otavite (CdCO3) (R-3c): calculated and measured properties

### Bulk modulus
| source | value | notes |
|---|---|---|
| measured | 98 GPa | powder, 295 K, X-ray P-V data to 7.3 GPa |
| measured | 97 GPa | calcite structure, powder, 300 K, high-pressure energy-dispersive XRD |
| HSE06 | 100 GPa | calculated |
| optB86b-vdW, Reuss's bound, as under hydrostatic pressure | 93.7 GPa | calculated |
| PBE0 | 101 GPa | calculated |
| PBE | 89.31 GPa | calculated |
| HSEsol | 111 GPa | calculated |
| r2SCANh, Reuss's bound, as under hydrostatic pressure | 102 GPa | calculated |
| PBE, Reuss's bound, as under hydrostatic pressure | 84.4 GPa | calculated |
| rev-vdW-DF2 | 99 GPa | calculated |
| r²SCAN | 106 GPa | calculated |
| RPBE | 75.9 GPa | calculated |
| r2SCANh | 109 GPa | calculated |
| AM05 | 96.4 GPa | calculated |
| LDA | 118 GPa | calculated |
| PBEsol | 103.2 GPa | calculated |

### Formation energy
| source | value | notes |
|---|---|---|
| measured | -750.6 kJ/mol, or -1.556 eV/atom | formation enthalpy, otavite, 298 K |
| measured | -754 kJ/mol, or -1.56 eV/atom | formation enthalpy, trigonal |
| measured | -751.9 kJ/mol, or -1.559 eV/atom | formation enthalpy, hexagonal, 298 K |
| PET-OMATPES (a learned potential that was trained on r2SCAN), at its own relaxed structure and not DFT's | -1.457 eV/atom | calculated |
| SCAN | -1.518 eV/atom | calculated |
| PBEsol | -1.42 eV/atom | calculated |
| PBE | -1.35 eV/atom | calculated |
| SevenNet-l3i5+D3(BJ) (machine-learned potential) | -1.394 eV/atom | calculated |
| HSEsol | -1.474 eV/atom | calculated |
| HSE06 | -1.422 eV/atom | calculated |
| r2SCAN+D3 | -1.525 eV/atom | calculated |
| r²SCAN | -1.508 eV/atom | calculated |
| revTPSS | -1.316 eV/atom | calculated |
| PBE0 | -1.429 eV/atom | calculated |
| vdW-DF2 | -1.461 eV/atom | calculated |
| LDA | -1.612 eV/atom | calculated |
| SevenNet-0+D3(BJ) (machine-learned potential) | -1.432 eV/atom | calculated |

### Density
| source | value | notes |
|---|---|---|
| measured | 5.0265 g/cm³ | calcite type (otavite), 299 K, X-ray diffraction |
| measured | 5.024 g/cm³ | otavite, X-ray cell |
| measured | 5.03 g/cm³ | otavite |
| measured | 5.026 g/cm³ | hexagonal |
| r2SCAN+rVV10 | 5.05 g/cm³ | calculated |
| r²SCAN | 4.98 g/cm³ | calculated |
| optB86b-vdW | 4.95 g/cm³ | calculated |
| PBE | 4.746 g/cm³ | calculated |
| PBE0 | 4.94 g/cm³ | calculated |
| r2SCANh | 5.01 g/cm³ | calculated |
| HSE06 | 4.93 g/cm³ | calculated |
| PBEsol | 4.984 g/cm³ | calculated |

### Heat capacity at 300 K
| source | value | notes |
|---|---|---|
| measured | 82.39 J/(mol K) | heat capacity, G0_2 (calcite type), 298.15 K |
| measured | 82.4 J/(mol K) | heat capacity, 298 K |
| measured | 82 J/(mol K) | heat capacity, 298 K |
| PBEsol, quasi-harmonic to first order, at constant pressure, with the electrons' part, if any | 82 J/(K mol CdCO3) | calculated |
| PBEsol | 81.85 J/(K mol CdCO3) | calculated |
| r²SCAN | 80.9 J/(K mol CdCO3) | calculated |
| PET-OMAD-S (machine-learned potential) | 82.25 J/(K mol CdCO3) | calculated |

### Volume
| source | value | notes |
|---|---|---|
| measured | 11.39 Å³/atom | diffraction |
| LDA | 10.95 Å³/atom | calculated |
| CHGNet 0.3.0 (machine-learned potential) | 12.1 Å³/atom | calculated |
| PET-MAD-S 1.6+D3(BJ) (machine-learned potential) | 11.39 Å³/atom | calculated |
| SevenNet-l3i5+D3(BJ) (machine-learned potential) | 11.78 Å³/atom | calculated |
| PBEsol | 11.49 Å³/atom | calculated |
| SevenNet-0 (machine-learned potential) | 12.02 Å³/atom | calculated |
| SCAN | 11.41 Å³/atom | calculated |
| PBEsol+D3(BJ)-ATM | 11.28 Å³/atom | calculated |
| HSE06 | 11.62 Å³/atom | calculated |
| PBE0 | 11.6 Å³/atom | calculated |
| B3LYP | 11.93 Å³/atom | calculated |
| PBE | 12.06 Å³/atom | calculated |
| vdW-DF-cx | 11.46 Å³/atom | calculated |
| r2SCAN+D4 | 11.39 Å³/atom | calculated |

### Lattice constant a
| source | value | notes |
|---|---|---|
| measured | 4.919 Å | calcite structure, powder, 300 K, energy-dispersive XRD |
| measured | 4.923 Å | calcite type |
| measured | 4.92 Å | X-ray powder diffraction |
| measured | 4.921 Å | powder XRD |
| r²SCAN | 4.963 Å | calculated |
| PBE | 5.013 Å | calculated |
| PBEsol | 4.96 Å | calculated |
| optB86b-vdW | 4.974 Å | calculated |
| RPBE | 5.048 Å | calculated |
| vdW-DF-cx | 4.961 Å | calculated |
| vdW-DF2 | 5.067 Å | calculated |
| MS2 | 4.937 Å | calculated |
| LDA | 4.9 Å | calculated |
| PBE+D3 | 4.989 Å | calculated |
| BLYP | 5.041 Å | calculated |
| PBE0 | 4.938 Å | calculated |
| r2SCAN+D3 | 4.941 Å | calculated |
| HSE06 | 4.938 Å | calculated |

### Thermal expansion at 300 K
| source | value | notes |
|---|---|---|
| measured | 19 10⁻⁶/K | along c |
| measured | -2.13 10⁻⁶/K | calcite type, in the basal plane, 298 K |
| measured | -5.6 10⁻⁶/K | otavite, along a, 293 to 593 K |
| measured | 18.98 10⁻⁶/K | calcite type, along c, 298 K |
| PBEsol, quasi-harmonic to first order | 8.3 10⁻⁶/K | calculated |
| PET-OMAD-S (machine-learned potential) | 10.24 10⁻⁶/K | calculated |
| PBEsol | 8.248 10⁻⁶/K | calculated |
| r²SCAN | 7.372 10⁻⁶/K | calculated |

### Highest zone-center phonon (calculated without LO-TO splitting)
| source | value | notes |
|---|---|---|
| measured | 1393 cm⁻¹ | powder, Raman at ambient conditions |
| PBEsol+D3(BJ)-ATM | 1393 cm⁻¹ | calculated |
| MACE-MPA-0 (machine-learned potential) | 1350 cm⁻¹ | calculated |
| LDA | 1420 cm⁻¹ | calculated |
| RPBE | 1346 cm⁻¹ | calculated |
| PBEsol | 1389 cm⁻¹ | calculated |
| PET-OMAD-S (machine-learned potential) | 1378 cm⁻¹ | calculated |
| HSE06 | 1444 cm⁻¹ | calculated |
| PBE | 1354 cm⁻¹ | calculated |
| r²SCAN | 1404 cm⁻¹ | calculated |

### Entropy at 300 K
| source | value | notes |
|---|---|---|
| measured | 105 J/(mol K) | standard entropy, 298 K |
| PET-OMAD-S (machine-learned potential) | 97.95 J/(K mol CdCO3) | calculated |
| r²SCAN | 96.5 J/(K mol CdCO3) | calculated |
| PBEsol | 98 J/(K mol CdCO3) | calculated |

### Lattice constant c
| source | value | notes |
|---|---|---|
| measured | 16.296 Å | X-ray powder diffraction |
| measured | 16.295 Å | powder XRD |
| measured | 16.298 Å | calcite type (otavite), 299 K, X-ray diffraction |
| vdW-DF2 | 16.7 Å | calculated |
| PBEsol | 16.18 Å | calculated |
| r2SCAN+rVV10 | 16.11 Å | calculated |
| PBE0 | 16.48 Å | calculated |
| BLYP | 16.88 Å | calculated |
| SCAN | 16.24 Å | calculated |
| B3LYP | 16.66 Å | calculated |
| r2SCAN+D3 | 16.17 Å | calculated |
| LDA | 15.74 Å | calculated |
| r²SCAN | 16.29 Å | calculated |
| PBE+D3 | 16.32 Å | calculated |
| HSE06 | 16.5 Å | calculated |
| PBE | 16.63 Å | calculated |
| MS2 | 16.36 Å | calculated |